First-principles data

CCSD(T) embedded in RPA+ gives interstitial N diffusion in ZnSe (zinc selenide) (charge state +1, unpaired electrons: 2) (remark: If the spin changes on the way, to 0 unpaired electrons, the barrier in r2SCAN could be as low as 0.99 eV; If the spin changes on the way, to 0 unpaired electrons, the barrier in HSE06 could be as low as 1.06 eV; In r2SCAN, in the smaller cell, this record's own spin lies at only 0.99 eV at the highest saddle of the path with 0 unpaired electrons; this method missed its lab check) a migration barrier (in all three dimensions) of 1.43 eV.
r²SCAN+D3(BJ)-ATM predicts that CsKLi2ZrSe4 [P2] (remark: doubtful: it includes the strain energy of another functional's geometry) has an energy of mixing from Cs2Li2ZrSe4 and K2Li2ZrSe4 in the C222 structure of 5.541 meV/atom.
HSE06 predicts that type-I clathrate Si has a computed least direct gap of 1.89 eV and a computed band gap with spin-orbit coupling of 1.89 eV. As measured, Si (Fd-3m) has a smallest direct gap of 3.29 eV (single crystal, 300 K, low-field Schottky-barrier electroreflectance). As measured, Si (diamond cubic, Fd-3m) has a band gap of 1.1 eV.
HSE06 gives Na3Ca3GaP4 [P63mc] a computed least direct gap of 1.50 eV and a computed band gap with spin-orbit coupling of 1.49 eV.
r2SCAN gives the Nb-Mn-Ni compound NbMnNi₁₄ [P4/mmm, #123] a site moments (Nb) of -0.20 μB and a site moments (Mn) of 3.65 μB.
r²SCAN+U gives LaMnAlO₄ (lanthanum manganese aluminum oxide) [P2₁/c, #14] a computed band gap of 2.75 eV.
r2SCAN predicts that LaO(O2) [Cmcm] has a mean Bader basin volume (La) of 18.2 Å³ and a mean Bader basin volume (O) of 11.9 Å³.
r2SCAN predicts that Sr₂Pd₆InGe (strontium palladium indium germanide) [C2/m, #12] has an electrons per atom (filled shells, Ge 4s) of 1.4, a band centre from the Fermi level (filled shells, Ge 4s) of -9.29 eV, an electrons per atom (filled shells, Ge 4p) of 2.9 and a band centre from the Fermi level (filled shells, Ge 4p) of -3.40 eV.
r2SCAN predicts that the Ti-Ta-Mn-Ru compound TiTaMnRu [F4̄3m, #216] has a states at Fermi level with spin-orbit coupling of 0.24 per eV per atom and a cohesive energy with spin-orbit coupling of 5.81 eV/atom.
HSE06 predicts that Tm₁₅H₄O₁₅F₁₁ [P3m1, #156] (remark: 4f levels left out) has a computed least direct gap of 4.80 eV and a computed band gap with spin-orbit coupling of 3.81 eV.
r²SCAN+rVV10 gives Tl₃CeY₂Se₆ (thallium cerium yttrium selenide) [C2/m, #12] a mean electron mass of 7.10 m_e.
HSE06 predicts that SrZn₂As₂ (strontium zinc arsenide) [P3̄m1, #164] has a complexity factor of the holes in HSE06 of 0.9, a hole mass in HSE06, in the lightest direction of 0.26 mₑ, a hole mass in HSE06, in the heaviest direction of 0.59 mₑ, a least vertical distance from the holes' band to the next, near its edge, in HSE06 of 0.08 eV, an assured complexity factor of the holes in HSE06 of 0.9 and an assured density-of-states mass of the holes in HSE06 of 0.29 mₑ.
r²SCAN+rVV10 gives C₁₀H₁₄O₅ [P1̄, #2] a mean Bader basin volume (C) of 8.4 Å³, a mean Bader basin volume (H) of 6.1 Å³ and a mean Bader basin volume (O) of 15.2 Å³.
rVV10 predicts that a two-dimensional structure of MnSeF [P3m1, #156] (3 layers thick) has a cleavage energy of 0.36 J/m2.
HSE06 gives C₆H₈CdClO₃P [C2/c, #15] a computed band gap of 4.68 eV.
r2SCAN gives Li2HfF6 [P-31m] a rms displacement at 298 K (Li, c) of 0.126 Å, a rms displacement at 298 K (Li, perpendicular to c) of 0.115 Å, a rms displacement at 298 K (Hf, c) of 0.068 Å, a rms displacement at 298 K (Hf, perpendicular to c) of 0.078 Å, a rms displacement at 298 K (F, c) of 0.103 Å and a rms displacement at 298 K (F, perpendicular to c) of 0.102 Å.